DFT results

Within r2SCAN, Tl12Si5O16 [I23] is found to have a magnetization M of 0.00 Bohr magnetons per atom. Within r2SCAN, the Ba13Bi11O36(-121) surface [P-1] (O termination above Ba12O10) is found to have a vacuum work function of 2.59 eV. Nb2VO3 [P4/mmm] (double counting: fixed, bands: pbesol, kelvin: 600) was studied in PBEsol+DMFT at 600 K with a fixed double counting, where its magnetic-ion share of the DMFT DOS at the gap edge where that share is smaller (0 if gapless or if a wide band sets the gap) equals 0.00 %. WSi2 on SiGe(001) was studied in r2SCAN with HSE06 band edges, where its n-type Schottky barrier equals 0.67 eV and its p-type Schottky barrier equals 0.36 eV. CaY2Al [P4/mmm] was studied in r2SCAN, where its optical absorption per unit volume of a small spherical particle in water between 400 and 700 nm equals 25 μm²/μm³ and its optical absorption per unit volume of a small spherical particle in water between 700 and 1350 nm equals 5.7 μm²/μm³. Within HSE06, HfPd2In [P4/mmm] (+1.5% uniaxial strain along [100]) is found to have a lowest Γ-point phonon frequency excluding acoustic modes (imaginary reported as negative) of 81.59 cm-1. Within r2SCAN, the Mg7Zr(103) surface [I4/mmm] (half a plane of Mg termination above Mg and Mg) is found to have an isotropic part of the surface stress tensor (positive for tension) of 0.4 N/m. Within r2SCAN, BaPr2PdO5 [P4/mbm] is found to have a single-axis rms displacement u_rms (Ba, 0 K) of 0.040 angstrom, a single-axis rms displacement u_rms (Pr, 0 K) of 0.031 angstrom, a single-axis rms displacement u_rms (Pd, 0 K) of 0.032 angstrom and a single-axis rms displacement u_rms (O, 0 K) of 0.062 angstrom. lanthanum scandate (LaScO3) [R-3] (on the lattice of LaYO3) was studied in DD-RSH-CAM, where its computed energy band gap equals 6.43 eV. As measured, unstrained LaScO3 (Pnma) has a band gap of 6.0 eV (onset of optical conductivity). Ba2Ag2SeSF2 [P4mm] was studied in r2SCAN, where its highest linear electro-optical (Pockels) coefficient equals 0.53 pm/V, its maximum electro-optic figure of merit n³r equals 6.33 pm/V and its highest n³r normalized by the relative permittivity in the field direction equals 0.51 pm/V. Ti2NiPt2CuAl2 [P-4m2] was studied in r2SCAN, where its magnetization M equals 0.00 Bohr magnetons per atom. Within r2SCAN+SOC, conduction-band electrons in copper indium sulfide (CuInS2) [Pna21] (remark: The undoped crystal's own electrons and holes change the coefficient by 10 μV/K or more up to 10¹⁸ per cm³ at 600 K and up to 10¹⁹ at 900 K, and the second set's often at heavier doping and lower temperature too. Those values hang on the gap, and on giving electrons and holes the same relaxation time. r2SCAN usually makes a gap too narrow. HSE06 gives these bands a gap of 1.21 eV) is found to have a thermopower S with 1e+18 carriers/cm³ at 900 K of -190 uV/K, a thermopower S with 1e+19 carriers/cm³ at 900 K of -171 uV/K and a thermopower S with 1e+20 carriers/cm³ at 900 K of -73 uV/K. Within PET-OMat-S (machine-learned potential), Ta2Nb3N5 [P-6m2] is found to have a lowest Γ-point phonon frequency excluding acoustic modes (imaginary reported as negative) of 92.76 cm-1. Within r2SCAN, W5Si3 on InGaAs2(110) is found to have an interfacial energy σ of 1.60 J/m^2. Nb2NiIr [P4/mmm] was studied in r2SCAN, where its average Bader volume of Nb equals 13.4 Å3, its average Bader volume of Ni equals 13.0 Å3 and its average Bader volume of Ir equals 20.1 Å3. Within r2SCAN, ThMo6Se2S6 [P-1] is found to have an E_form of -1.04 eV atom⁻¹. Within r2SCAN with HSE06 band edges, Nd on Bi's site in Bi2CuSbO6 [P21/c] (in the growth that favours it most) (remark: further charges may be stable) is found to have a defect formation energy with EF halfway between the VBM and CBM of -0.01 eV. Within r2SCAN, Ba3RuN3 [P63/m] is found to have an average QTAIM charge of Ba of 1.25 e, an average QTAIM charge of Ru of 0.66 e and an average QTAIM charge of N of -1.42 e. Within r2SCAN+rVV10, C7H6OS [P-1] is found to have an E_form of -0.11 eV atom⁻¹. Ti5In3 [Fmmm] was studied in r2SCAN, where its magnetization M equals 0.00 Bohr magnetons per atom. the Sr4Mn3O10(100) surface [Cmce] (half a plane of O termination above 2 O and Sr4Mn3O4, from the bulk band edges) was studied in r2SCAN+U, where its surface ionisation energy equals 6.32 eV. SrLa2GeO6 [C2/m] (no spin) was studied in r2SCAN+U, where its computed min. direct gap equals 2.77 eV. Within r2SCAN+SOC, free holes in orthorhombic copper cadmium germanium sulfide (remark: The undoped crystal's own electrons and holes change the coefficient by 10 μV/K or more up to 10¹⁹ per cm³ at 900 K, and the second set's often at heavier doping and lower temperature too. Those values hang on the gap, and on giving electrons and holes the same relaxation time. r2SCAN usually makes a gap too narrow. HSE06 gives these bands a gap of 1.67 eV) is found to have a thermopower S with 1e+18 carriers/cm³ at room temperature of 520 uV/K, a thermopower S with 1e+19 carriers/cm³ at room temperature of 326 uV/K, a thermopower S with 1e+20 carriers/cm³ at room temperature of 163 uV/K and a thermopower S with 1e+21 carriers/cm³ at room temperature of 77 uV/K. HfV2O6 [Pbcn] was studied in HSE06, where its volume equals 10.2 Å³/atom. SbSO [I4/mmm] (at 6 GPa) was studied in r2SCAN, where its cell length a equals 3.760 angstrom, its c-axis lattice parameter equals 13.81 angstrom, its density ρ equals 5.777 g/cc, its mean NN distance equals 2.172 angstrom, its minimum first-shell distance around Sb equals 2.247 angstrom and its longest Sb–neighbour distance in the first coordination sphere equals 2.247 angstrom. Within r2SCAN, WMn3Pd12 [P4/mmm] is found to have a magnetic polarization J of 0.70 T and a spin polarisation at the Fermi level of -25 %. Co on Mg's site in dolomite CaMg(CO3)2 [R-3] (in the growth that favours it most) was studied in r2SCAN with HSE06 band edges, where its formation energy (charge +2, Fermi level at VBM) equals -2.15 eV, its formation energy (charge +1, Fermi level at VBM) equals -1.85 eV and its formation energy (charge -1, Fermi level at VBM) equals 5.41 eV. Within r2SCAN, CsCl-type LaHg [Pm-3m] is found to have a bulk elastic modulus of 56 GPa. yttrium chromate(VI) (Y2Cr3O12) [Fddd] was studied in r2SCAN, where its me* equals 1.40 m0. Within r2SCAN, Sr4Pd5PtP6 [Immm] is found to have a wavelength at the reflectance minimum of 540 nm and a reflectivity at the dip wavelength of 35 %. TaNi5TeSe [Cmmm] was studied in r2SCAN+rVV10, where its density ρ equals 9.03 g/cc, its cohesive energy (E_coh) equals 5.07 eV atom⁻¹ and its total density of states (TDOS) at EF equals 0.397 per eV per atom. Within r2SCAN+rVV10, amorphous C54H46 (1.783 g/cc) (remark: a learned potential made the glass) is found to have a minimum thermal conductivity at room temperature (Cahill-Pohl model) of 1.9 W/m·K, a high-temperature amorphous limit of thermal conductivity (Cahill–Pohl) of 3.0 W/m·K, a longitudinal acoustic (LA) sound velocity vLA of 9.02 km/s and a shear wave velocity of 4.71 km/s.